| crystal | space group | system | method | remark | result | experimental value |
|---|---|---|---|---|---|---|
| hexagonal Ag2 F6 Hf1 | P-62m, hexagonal | at a temperature of 300 K | r²SCAN | - | median speed (heat carriers along the worst direction) 1.3 km/s; median lifetime (heat carriers along the worst direction) 4.4 ps | - |
| CuZn(110) on Y2SiO5(−111) (X2 oxyorthosilicate structure) | - | - | r2SCAN+rVV10 | this method failed a lab check: a work of adhesion's change between two substrates | work of separation 1.00 J/m²; work of adhesion (at most twice the metal's surface energy) 1.00 J/m²; contact angle 112 degrees | - |
| tetragonal Ga1 O4 Zn3 (112) surface | I-42m, tetragonal | - | r²SCAN | - | adsorption energy of whole NH3 in r2SCAN -1.09 eV | - |
| triclinic Ge12 P3 Pd1 Si16 | P1, triclinic | - | r²SCAN | - | mean Bader basin volume (Pd) 22.5 Å³; mean Bader basin volume (Ge) 22.3 Å³; mean Bader basin volume (Si) 19.2 Å³; mean Bader basin volume (P) 23.1 Å³ | - |
| TiMnFe2 | P4/mmm | - | r²SCAN | - | absorption of a small sphere in water (400 to 700 nm) 12 μm²/μm³; absorption of a small sphere in water (700 to 1350 nm) 4.4 μm²/μm³ | - |
| hexagonal N2 Sc3 Zn1 (10-10) surface | P6<sub>3</sub>/mmc, hexagonal | - | r²SCAN | - | work function 2.96 eV | - |
| Ta2Se3 | P21/m | - | r²SCAN | - | states at Fermi level with spin-orbit coupling 0.36 per eV per atom | - |
| B1 hafnium nitride | - | uniaxial ε_[111] = +1.6%, ε<sub>⊥</sub> = 0 | r²SCAN | - | density of states within about 0.2 eV of the Fermi level 0.302 states/eV per atom; mean Fermi velocity 10.89 10⁵ m/s; Drude plasma energy (in the basal plane) 9.153 eV; Drude plasma energy (along c) 9.289 eV; resistivity times mean free path, ρλ (mean over directions) 6.683 10⁻¹⁶ Ω m²; resistivity times mean free path, ρλ (in the basal plane) 6.796 10⁻¹⁶ Ω m² | HfN (Fm-3m): plasma energy 8.01 eV (film, 295 K, Drude-Lorentz fit to published optical spectra) |